Computed values

At the PET-OMAD-S (machine-learned potential) level, KYS2 (R-3m) shows a lowest optical phonon at the zone centre (negative if imaginary) of 102.9 cm⁻¹.

At the r2SCAN level, Sc4Ge2N (I4/mmm) shows an elastic constant (C11) of 224 GPa, an elastic constant (C12) of 37.2 GPa, an elastic constant (C13) of 58.4 GPa, an elastic constant (C33) of 192 GPa, an elastic constant (C44) of 46.9 GPa and an elastic constant (C66) of 72.3 GPa.

At the r2SCAN level, Cu2Ga (P-62m) shows a states at the Fermi level per eV per atom of its element (Cu 3d) of 0.098, a states at the Fermi level per eV per atom of its element (Ga 4s) of 0.063 and a states at the Fermi level per eV per atom of its element (Ga 4p) of 0.36.

According to r2SCAN, Ba2Mg3 (Fdd2) has a formation energy of -0.03 eV per atom.

At the r2SCAN+rVV10 level, GdOI (P4/nmm) shows a magnetic moment of 0.00 μB per atom.

At the PET-OMat-S (machine-learned potential) level, Cu2Al3 (P-3m1) shows a lowest optical phonon at the zone centre (negative if imaginary) of 117.4 cm⁻¹.

According to r2SCAN, ZnBeSe2 (Cm) has a largest shear thickness coupling k2 of 0.4 %, a largest clamped film e31f of 0.12 C/m² and a largest harvesting figure of 0.18 GPa.

At the r2SCAN with spin–orbit coupling level, n-type carriers in LiH3As2O7 (C2/m) shows a Seebeck coefficient at 600 K (doping 1e+18 per cm³) of -507 μV/K, a Seebeck coefficient at 600 K (doping 1e+19 per cm³) of -311 μV/K and a Seebeck coefficient at 600 K (doping 1e+20 per cm³) of -135 μV/K.

According to r2SCAN+D3(BJ), NbOCl2Br (C2/m) has a lowest optical phonon at the zone centre (negative if imaginary) of -131.4 cm⁻¹.

According to PBEsol, GaSe (Fm-3m) has a volume of 20.0 Å³ per atom. In the lab, GaSe (P63/mmc) shows a volume of 24.13 Å³/atom (diffraction).

According to r2SCAN, La3ZnAlS7 (P6_3) has a rms displacement at 298 K (S, c) of 0.103 Å and a rms displacement at 298 K (S, perpendicular to c) of 0.093 Å.

At the r2SCAN+rVV10 level, C2/m SrBi2O4 (100)/R-3m NaInSe2 (10-14) shows a work of separation of 0.38 J/m², a shortest distance across of 2.26 Å and an interface dipole of -0.87 eV.

At the HSE06 level, a strontium monovacancy (V(Sr)) in Sr3AlAs3 (Cmce) (8f (0, 0.17, 0.15)) shows a transition level above valence band (-1/-2) of 0.49 eV and a transition level below conduction band (-1/-2) of 1.09 eV.

According to HSE06, tin on the indium site (Sn(In)) in CuAu-type InGaP2 has a transition level above valence band (+1/0) of 1.75 eV and a transition level below conduction band (+1/0) of 0.01 eV.

According to r2SCAN+D4, the (110) surface of LiHTe (Pmc2_1) (d_slab = 3.7 Å) has a theoretical band gap of 3.67 eV.

At the r2SCAN shifted to the HSE06 gap level, KCoNp2S4 (Cmcm) shows a refractive index at 589 nm (along a) of 2.56, a refractive index at 589 nm (along b) of 2.49 and a refractive index at 589 nm (along c) of 2.85.

At the r2SCAN level, Ba2IrGa3 (P63/mmc) shows an interband ε2 (3 eV) of 12 and an interband ε2 (5 eV) of 6.8.

According to r2SCAN with HSE06 band edges, chlorine on the oxygen site (Cl(O)) in scandium niobate (Pnc2) (crystallographic site 4c, frac. coords. [0.19, 0.21, 0.29]) (remark: further charges may be stable) has a zero phonon line (hole capture at charge 0) of 4.08 eV, a relaxation energy (hole capture at charge 0) of 0.81 eV, a mean phonon energy (hole capture at charge 0) of 79 meV, a lower bound on the Huang Rhys factor (hole capture at charge 0) of 10.4, a classical barrier to nonradiative capture (hole capture at charge 0) of 3.28 eV and an emission peak if radiative (hole capture at charge 0) of 3.27 eV.

At the SevenNet-l3i5 (machine-learned potential) level, Nb4TaW (P2/m) shows a highest zone-centre vibration of the computed cell of 214.8 cm⁻¹ and an energy of mixing from Nb2W and Nb2Ta in the I4/mmm structure of -0.530 meV/atom.

According to r2SCAN+rVV10, Sr3Te2S (I4/mmm) (at a temperature of 300 K) has a lattice thermal conductivity (a) of 4.1 W/(m K), a lattice thermal conductivity (b) of 4.1 W/(m K) and a lattice thermal conductivity (c) of 2.5 W/(m K).

According to r2SCAN, SnGe4Se5 (Immm) (under uniaxial strain of +2% in the [001] direction, other dimensions fixed) has a theoretical band gap of 0.00 eV.

At the r2SCAN level, ThPt2B2C (I4/mmm) shows a volume of 13.3 Å³ per atom.

At the r2SCAN level, Hg3PF6 (P-31m) shows a reflectance (450 nm) of 63 %, a reflectance (550 nm) of 65 %, a reflectance (633 nm) of 66 % and a reflectance (650 nm) of 66 %.

At the r2SCAN level, CsV5Se8 (C2/m) shows a field gradient Vzz (Cs) of 9.47 ×10²¹ V/m², a field gradient's asymmetry (Cs) of 0.39, a quadrupole coupling size (Cs) of 0.785 MHz and a highest NQR line (Cs) of 0.166 MHz.